Simulation summary

| Formula | Space group | System | Method | Theoretical bandgap [eV] | experiment |
|---|---|---|---|---|---|
| B3 beryllium telluride | - | - | GW (G₀W₀@LDA) | 2.76 | band gap = 2.8 eV (zinc blende, 300 K, indirect, optical reflection) |
| monoclinic Sr2SbTe | C2/m, #12 | - | HSE | 0.35 | - |
| InNbI6 | R-3 | - | HSE | 0.74 | - |
| breithauptite (NiSb) | P63/mmc | +1.5% uniaxial strain along [0001] | WC | 0.00 | - |
| trigonal carborundum | P3m1, #156 | (0001) in-plane biaxial strain of +0.75% | PBE0@PBE | 2.15 | unstrained SiC (4H, P63mc): band gap = 3.3 eV |
| RhPSe | Pca21 | - | HSE | 1.72 | - |
| CsYZn2Po4 | P-3m1 | - | HSE | 0.48 | - |
| rhombohedral Sr2Na2NI3 | R-3m, #166 | - | HSE | 2.58 | - |
| hexagonal Nb3Se4 | P63/m, #176 | - | r²SCAN | 0.00 | band gap = 0 eV (a metal, no gap) |
| ScGaN2 | R-3m | - | GW (G₀W₀@PBE) | 2.58 | - |
| tetragonal ZnCu2O4 | I41/a, #88 | (110) in-plane biaxial strain of +0.5% | WC | 0.00 | - |
| monoclinic ordered CsI2.5Br0.5 | P21/m, #11 | - | G0W0 with spin-orbit coupling | 3.42 | - |
| cubic potassium fluoride | Fm-3m, #225 | (001)-oriented surface, 5.4 Å thick film | PBE0@PBE | 7.66 | bulk KF (rocksalt, Fm-3m): band gap = 10.7 eV |
| rhombohedral Li5CdGeBi | R3m, #160 | - | HSE | 0.22 | - |
| monoclinic Ra6Sb2Se3 | C2/m, #12 | - | HSE | 0.74 | - |
| hexagonal cadmium(II) sulfide | - | - | PBE0 | 2.93 | band gap = 2.5 eV (wurtzite) |